Calculated properties

crystal; symmetry; system; theory; remark; result; lab value
Sn(100) contact to MoS2 monolayer; -; -; r2SCAN+rVV10; -; "ideal work of separation (unrelaxed) 0.405 J/m^2; interlayer distance 3.29 Å; work function Φ of the contact 4.24 eV; vacuum level with the sheet relative to that without it 0.432 eV"; -
Fe2P-type Pt2Ge; -; -; HSEsol; -; formation energy -0.53 eV/atom; -
Ca2In2S5; No. 164; 300 K; r2SCAN+rVV10; -; "median group velocity vg of the heat carriers in the most thermally resistive direction 1.3 km s⁻¹; κ-weighted median phonon lifetime for transport along the least conductive direction 67 ps"; -
Rb2VS3; No. 63; -; r2SCAN+rVV10; -; "me* along c 1.4 m_0; me*[010] 5.7 m_0; effective mass of electrons along the crystallographic a axis 6.5 m_0"; -
Cd2Hg2SeS3; No. 5; -; HSE06; -; lowest zone-centre optic mode frequency (negative when imaginary) 32.81 cm⁻¹; -
Ca5TaN5; Pbcm; at 300 K; r²SCAN; -; "phonon frequency below which 50% of the heat is carried 65 cm⁻¹; phonon frequency below which 90% of the heat is carried 191 cm⁻¹"; -
C2H2CdIN3S; Pbcn; -; r2SCAN+rVV10; -; cell volume per atom 16.3 A^3/atom; volume = 16.57 Å³/atom (293 K, diffraction)
K5BiCl8; No. 82; -; r2SCAN+rVV10; -; "Bader partial charge averaged over K sites 0.85 e; Bader partial charge averaged over Bi sites 1.78 e; Bader partial charge averaged over Cl sites -0.75 e"; -
La4Si4O5N6; No. 198; -; HSE06; -; calculated VBM–CBM gap 4.82 eV; -
MgPd2Pt5; No. 139; -; r²SCAN; -; cell volume per atom 15.1 A^3/atom; -
c-elemental silicon; -; substitutional sulfur impurity (S(Si)); r2SCAN with HSE06 band edges; further charges may be stable; FWHM at room temperature of the luminescence from electron capture by a centre of charge +2 0.18 eV; -
C7H6Br2N4Zn; No. 14; -; r2SCAN+rVV10; -; "1s-projected electron count per H site in the occupied bands 0.7; DOS-weighted average of E − E_VBM over occupied H 1s states -6.43 eV; 4p-projected electron count per Br site in the occupied bands 5.7; DOS-weighted average of E − E_VBM over occupied Br 4p states -0.84 eV"; -
HfCuZn; P-6m2; (11-20) surface, 8.6 Å film; r²SCAN; -; "average nearest-neighbor distance 2.548 Å; extent of the slab's atomic coordinates along the surface normal 6.803 Å; shortest interatomic distance d_min 2.385 Å"; -
La9Sn3C2; No. 164; -; r²SCAN; -; "distance between the nearest lanthanum and carbon atoms 2.47 Å; distance between the nearest lanthanum and tin atoms 3.63 Å"; -
cesium orthoborate; No. 176; -; r2SCAN+D3(BJ)-ATM; -; calculated VBM–CBM gap 1.34 eV; -
NbAuB; Cmcm; -; r²SCAN; -; "real part of the dielectric constant at a wavelength of 633 nm 0.52; imaginary relative permittivity (2nk) at 633 nm 19"; -
SrMg2Ga2N4; Cm; -; r2SCAN + spin-orbit coupling; -; "valence-band spin splitting Δv 0.00 meV; conduction-electron spin splitting 0.00 meV"; -
MgBr2·9H2O; No. 15; -; r2SCAN+rVV10; -; elastic stiffness constant C46 -1.0 GPa; -
Pd4PtSn; No. 65; -; r²SCAN; -; "electric field gradient (EFG) Vzz at tin nuclei -3.65 ×10²¹ V/m²; Sn-site field-gradient asymmetry parameter 0.18"; -
HfZr3V4N4; No. 107; -; r²SCAN; -; "density 7.783 g/cm3; average nearest-neighbor distance 2.120 Å; a-axis length 4.555 Å; lattice constant c 14.64 Å; mean first-shell distance at the V site 2.044 Å"; -
PtSbS; No. 198; compare: mixture; LDA; -; "DFT-LDA atomic volume 19.26 A^3/atom; formation energy in the local density approximation -0.474 eV/atom"; -
Ba2BiCmO6; No. 14; -; r²SCAN; -; "Bader volume averaged over Ba sites 23.9 Å^3; Bader volume averaged over Bi sites 12.5 Å^3; average Bader volume of Cm 16.4 Å^3; Bader volume averaged over O sites 14.7 Å^3"; -
ScMoO4; No. 12; -; r2SCAN0; -; magnetic moment per atom 0.00 μB per atom; -
ordered Hf0.5Zr0.5O2 (110) surface; No. 141; 5.3 Å thick film; HSE12s; -; surface electron affinity 1.52 eV; -
CoSnO2; P63/mmc; -; r²SCAN; -; "density 7.137 g/cm3; average nearest-neighbor distance 2.028 Å; a-axis length 2.970 Å; lattice constant c 12.77 Å; average distance from the Co site to its 6 nearest neighbors 1.950 Å"; -
Mg4NbRh4Ga (001) surface; No. 38; -; RPA, on RPBE's structures; -; E_ads^RPA(CO) -0.29 eV; -
BaV2TeO8; P21/c; F on O's site, site 4e at 0.37 0.54 0.95; HSE06; -; "(+/0) CTL above the VBM 2.00 eV; (+/0) CTL below the CBM 1.88 eV"; -
Ag2Ga2TeSe3; No. 5; silicon-for-gallium substitution (Si(Ga)), optimal growth conditions for forming the defect; r2SCAN+rVV10 with HSE06 band edges; -; "defect formation energy of the +1 charge state for EF at the valence band edge -0.14 eV; defect formation energy of the 0 charge state for EF at the valence band edge 1.21 eV; defect formation energy of the -1 charge state for EF at the valence band edge 2.93 eV"; -
V2B; No. 140; -; r²SCAN; metallic, and in good metals electrons carry most of the heat; "Pugh's ratio B/G 1.23; longitudinal sound velocity vL 9.42 km s⁻¹; sound velocity vT (shear mode) 5.89 km s⁻¹; mean acoustic wave velocity 6.49 km s⁻¹; Debye temperature TD 885 K; minimal lattice thermal conductivity (k_min) 2.5 W/mK"; -
LaCuSn; No. 194; -; HSE06 + spin-orbit coupling; -; "intrinsic carrier concentration at room temperature 5e+20 per cm³; intrinsic carrier concentration at 600 K 5.4e+20 per cm³; intrinsic carrier concentration at 900 K 6.1e+20 per cm³"; -
Nb6RuZn; No. 139; -; r²SCAN; -; "imaginary dielectric function ε2 (interband only) at 3 eV 19; imaginary dielectric function ε2 (interband only) at 5 eV 12"; -
Ba2CaMg3F12; No. 166; -; r²SCAN; has imaginary modes; "min. phonon freq. (imag. as negative) -94 cm⁻¹; frequency of the highest phonon mode 609 cm⁻¹; zone-center wavenumber νLO of the highest longitudinal mode 608 cm⁻¹"; -